CuAgGa4 in P4/mmm by r2SCAN → calculated energy gap 0.00 eV
orthorhombic Hf2IrPtCu2Al2 in No. 47 by r2SCAN → calculated energy gap 0.00 eV
RhAlSi6 in R-3 by HSE06 → calculated energy gap 0.60 eV
rhombohedral BaPd4O8 in No. 166 by r2SCAN-L (remark: doubtful: a missing or small moment may come from starting with too little spin, or none) → calculated energy gap 0.00 eV
rhombohedral SrCuGe2 in No. 166 by LDA → calculated energy gap 0.00 eV
monoclinic Rb2AcBiSe4 in No. 10 by r2SCAN+rVV10 → calculated energy gap 2.05 eV
cubic ScMnCuPt in No. 216 by HSE06 → calculated energy gap 0.00 eV
monoclinic C16H14N2O in No. 11 by HSE06 → calculated energy gap 2.41 eV
orthorhombic GaVO4 (gallium orthovanadate) in No. 63 by PBEsol → calculated energy gap 3.12 eV
rhombohedral In3Ga2P4Sb in No. 160, +0.8% biaxial strain in the (0001) plane by PBEsol → calculated energy gap 0.00 eV
triclinic LiGaMo2O8 in No. 2 by HSE06 → calculated energy gap 5.03 eV
TiSiO4 in I41/a, +3% uniaxial strain along [110] by GW (G₀W₀@r2SCAN) → calculated energy gap 3.99 eV
tetragonal RbLiSe in No. 129, -2.4% uniaxial strain along [100] by PBE0@PBE → calculated energy gap 4.08 eV
rhombohedral Y2Fe3Al in No. 166 by r2SCAN → calculated energy gap 0.00 eV
PtAu2Sn2Ge2 in C2/m by r2SCAN → calculated energy gap 0.00 eV
hexagonal Pd2Ge in No. 194 by HSE06 → calculated energy gap 0.00 eV
rhombohedral CoAgNi5 in No. 160 by PBEsol → calculated energy gap 0.00 eV
orthorhombic BaSrZr2O6 in No. 51, Pmma order with 67% unlike pairs by HSE06@PBE → calculated energy gap 5.27 eV
rhombohedral HgInSCl in No. 160 by HSE06 → calculated energy gap 1.52 eV
Ca7SCl12 in R-3 by r2SCAN+rVV10 → calculated energy gap 5.18 eV
monoclinic RbCdScSe3 in No. 11 by HSE06 → calculated energy gap 2.67 eV
monoclinic Ga4SiO8(001) surface in No. 12, 7.5 Å film by HSE06 → calculated energy gap 2.73 eV
tetragonal SnNBr in No. 129 by HSE06 → calculated energy gap 0.00 eV
Pd3Te8 in R-3 by HSE06 → calculated energy gap 0.00 eV
orthorhombic YAu3 in No. 59 by r2SCAN → calculated energy gap 0.00 eV
brownmillerite Sr2Fe2O5 in No. 46 by r2SCAN → calculated energy gap 1.36 eV; vs measured: Sr2Fe2O5 (Ima2): band gap = 2.0 eV (film, optical transmission edge)
tetragonal CaTaNO2 in No. 99 by HSE06 (remark: doubtful: two programs disagree under PBEsol) → calculated energy gap 3.35 eV; vs measured: CaTaNO2 (perovskite, Pnma): optical gap = 2.4 eV (powder, 298 K, diffuse reflectance onset)
cubic Rb2CuRhCl6 in No. 225 by HSE06 → calculated energy gap 1.47 eV
BaCdSn in Cmcm by HSE06 → calculated energy gap 0.00 eV
CaHfO3 in R3c by r2SCAN → calculated energy gap 5.33 eV
tetragonal AgNi2Ga in No. 123, on the lattice of PdNi2Ga by HISS (remark: doubtful: it relaxed to a cell whose proportions differ from the given one's by over 8%) → calculated energy gap 0.00 eV
LiFeSe4O10 in Pnc2 by HSE06 → calculated energy gap 2.93 eV